Calculated properties

Mg3In2O6 (space group R3m, No. 160) was studied in SevenNet-l3i5 (machine-learned potential), where its lowest ω_opt(Γ) (< 0 if imaginary) equals 56.76 cm-1.
L12 TiIr3 ((001)-plane biaxial strain: -1%) was studied in SevenNet-0 (machine-learned potential), where its lowest ω_opt(Γ) (< 0 if imaginary) equals 74.25 cm-1.
MgAuSb (space group F-43m, No. 216) was studied in PET-OMat-S (machine-learned potential), where its lowest ω_opt(Γ) (< 0 if imaginary) equals 107.6 cm-1.
MgCuP (space group F-43m) was studied in PBEsol+D3(BJ), where its lowest ω_opt(Γ) (< 0 if imaginary) equals 156.8 cm-1.
layered LiCoO2 ([1-100] axis strained uniaxially by +2.4%) was studied in PBEsol, where its lowest ω_opt(Γ) (< 0 if imaginary) equals 209.9 cm-1, its Tr(κ_L)/3 at room temperature equals 23.67 W m-1 K-1, its κ_L perpendicular to c at room temperature equals 32.43 W m-1 K-1, its lattice thermal conductivity in the c direction at room temperature equals 6.158 W m-1 K-1 and its mean phonon thermal conductivity κ_ph at room temperature, excluding phonon-isotope scattering equals 24.05 W m-1 K-1. As measured, unstrained LiCoO2 (R-3m) has a thermal conductivity of 4 W/(m K) (polycrystal, 280 K, steady-state).
Within HSE06, LiPd2Au9 (space group P-3m1) is found to have a lowest ω_opt(Γ) (< 0 if imaginary) of 48.29 cm-1.
Within r2SCAN, YMoN3 (space group Cmcm, No. 63) is found to have a lowest ω_opt(Γ) (< 0 if imaginary) of 94.29 cm-1, a Tr(κ_L)/3 at room temperature of 14.74 W m-1 K-1 and a mean phonon thermal conductivity κ_ph at room temperature, excluding phonon-isotope scattering of 14.98 W m-1 K-1.
Within PBEsol, IrPt3Si8 (space group Pm-3m, No. 221) is found to have a lowest ω_opt(Γ) (< 0 if imaginary) of 103.8 cm-1.
Pb4Se2STe (space group Cm, No. 8) ([001] axis strained uniaxially by -1%) was studied in PET-MAD-S 1.6 (machine-learned potential), where its lowest ω_opt(Γ) (< 0 if imaginary) equals 26.41 cm-1.
SnHfO3 (space group R3m, No. 160) ((0001)-plane biaxial strain: -1.5%) was studied in PBEsol, where its lowest ω_opt(Γ) (< 0 if imaginary) equals 125.7 cm-1, its average high-frequency dielectric constant equals 5.863, its static refractive index n(0) averaged over directions equals 2.421 and its signed birefringence (n_ε − n_ω) equals -0.076.
Within PET-OMat-S (machine-learned potential), AlBP2 (space group P-4m2, No. 115) is found to have a lowest ω_opt(Γ) (< 0 if imaginary) of 109.6 cm-1.
Within r2SCAN, Mg4SnTe5 (space group I4/mmm, No. 139) is found to have a lowest ω_opt(Γ) (< 0 if imaginary) of 38.04 cm-1.
Within PBEsol, AgAlS2 (space group P-4m2, No. 115) is found to have a lowest ω_opt(Γ) (< 0 if imaginary) of 64.70 cm-1, an average high-frequency dielectric constant of 6.137, a static refractive index n(0) averaged over directions of 2.477 and a signed birefringence (n_ε − n_ω) of 0.134. Experiment gives AgAlS2 (chalcopyrite, I-42d) a refractive index of 2.3.
Fr2AgCl5 (space group P4/mmm, No. 123) was studied in PBEsol, where its lowest ω_opt(Γ) (< 0 if imaginary) equals 37.47 cm-1.
C54 TiSi2 (-3.6% biaxial strain in (001), no Poisson relaxation) was studied in MACE-MPA-0 (machine-learned potential), where its lowest ω_opt(Γ) (< 0 if imaginary) equals 197.4 cm-1.
Mg3BN3 (space group P4/mmm, No. 123) ([110] axis strained uniaxially by -2.4%) was studied in PBEsol, where its lowest ω_opt(Γ) (< 0 if imaginary) equals 138.5 cm-1, its Tr(κ_L)/3 at room temperature equals 16.00 W m-1 K-1, its κ_L perpendicular to c at room temperature equals 18.40 W m-1 K-1, its lattice thermal conductivity in the c direction at room temperature equals 11.19 W m-1 K-1 and its mean phonon thermal conductivity κ_ph at room temperature, excluding phonon-isotope scattering equals 16.43 W m-1 K-1.
stannite Ag2CdSnSe4 was studied in PBEsol, where its lowest ω_opt(Γ) (< 0 if imaginary) equals 27.58 cm-1.
CaNiCu2 (space group R3m, No. 160) was studied in HSE06, where its lowest ω_opt(Γ) (< 0 if imaginary) equals 85.89 cm-1.
Within r2SCAN, K2CaCdSb2 (space group P-4m2) (+2.4% uniaxial strain along [100]) is found to have a lowest ω_opt(Γ) (< 0 if imaginary) of 70.54 cm-1.
Within SevenNet-l3i5 (machine-learned potential), W3CP (space group Cmcm, No. 63) (remark: doubtful: it relaxed to a cell whose proportions differ from the given one's by over 8%) is found to have a lowest ω_opt(Γ) (< 0 if imaginary) of -50.45 cm-1.
Within HSE06, Zn6S5Te (space group Cm) (+2% uniaxial strain along [010]) is found to have a lowest ω_opt(Γ) (< 0 if imaginary) of 50.88 cm-1.
Within PBEsol, Al6P3AsSb2 (space group P3m1) (+1% uniaxial strain along [0001]) is found to have a lowest ω_opt(Γ) (< 0 if imaginary) of 36.45 cm-1, a Tr(κ_L)/3 at room temperature of 16.31 W m-1 K-1, a κ_L perpendicular to c at room temperature of 21.23 W m-1 K-1 and a mean phonon thermal conductivity κ_ph at room temperature, excluding phonon-isotope scattering of 16.38 W m-1 K-1.
MnCo7 (space group Fm-3m, No. 225) was studied in SevenNet-l3i5 (machine-learned potential), where its lowest ω_opt(Γ) (< 0 if imaginary) equals 110.9 cm-1.
Within SevenNet-0+D3(BJ) (machine-learned potential), alpha-N (space group Pa-3, No. 205) (external pressure of 3 GPa) (remark: doubtful: the result may have an error that comes from the set-up or the analysis) is found to have a lowest ω_opt(Γ) (< 0 if imaginary) of 71.93 cm-1.
Na2HgSiSe3Te (space group Cm, No. 8) was studied in PET-MAD-S 1.6 (machine-learned potential), where its lowest ω_opt(Γ) (< 0 if imaginary) equals 35.11 cm-1.
Within PBEsol, LiCd2InSe2S2 (space group Fmm2, No. 42) is found to have a lowest ω_opt(Γ) (< 0 if imaginary) of 56.27 cm-1.
Within PBEsol, Cu8Ga (space group I4/mmm, No. 139) is found to have a lowest ω_opt(Γ) (< 0 if imaginary) of 140.7 cm-1.
HfTiAl4 (space group F-43m, No. 216) was studied in PET-MAD-S 1.6 (machine-learned potential), where its lowest ω_opt(Γ) (< 0 if imaginary) equals 160.2 cm-1.
Ba2MnZn2As2O2 (space group I4/mmm, No. 139) ((001)-plane biaxial strain: +1%) was studied in PBEsol, where its lowest ω_opt(Γ) (< 0 if imaginary) equals 59.06 cm-1.
Within MACE-MPA-0 (machine-learned potential), CdZn3Se3Te (space group Cm) is found to have a lowest ω_opt(Γ) (< 0 if imaginary) of 30.02 cm-1.
IrCuAl4 (space group C2/m) was studied in PBEsol, where its lowest ω_opt(Γ) (< 0 if imaginary) equals 101.1 cm-1, its dimensionless electron–phonon coupling λ_el-ph equals 0.402 and its electronic mean free path at room temperature equals 8.427 nm.
Within LDA, SrB2C2 (space group I4/mcm, No. 140) is found to have a lowest ω_opt(Γ) (< 0 if imaginary) of 145.6 cm-1.